Simulation summary

CoPt3Ni3 in Imm2, (010) face, 5.4 Å slab | EAM (force field) | surface energy: 2.3 J/m2
C13H13NO2S in P-1 | r²SCAN+rVV10 | energy of formation: -0.2 eV/atom
SiO2/Si0.75Ge0.25(001) stack | r²SCAN with HSE06 band edges (remark: the glass was annealed by switching bonds; this method missed its lab check) | hole barrier: 3.54 eV
GaP, Cu migration by the interstitial mechanism, zinc-blende, charge +1 | RPA+ on r²SCAN's orbitals | migration barrier (in all three dimensions): 0.42 eV
Pb9As4S15 in R3m | r²SCAN+rVV10 | theoretical band gap: 1.8 eV; vs experimental value: band gap = 1.59 eV (gratonite, powder, diffuse reflectance spectroscopy)
CaSc2Ga4 in Immm | r2SCAN | mean Bader charge (Ca): 1.37 e | mean Bader charge (Sc): 1.50 e | mean Bader charge (Ga): -1.09 e
Sr3Pt7B2 in R-3m | r2SCAN | states at the Fermi level: 0.18 per eV per atom
Sr2Pd6In in C2/m | r2SCAN | reflectance (450 nm): 52 % | reflectance (550 nm): 52 % | reflectance (633 nm): 54 % | reflectance (650 nm): 54 %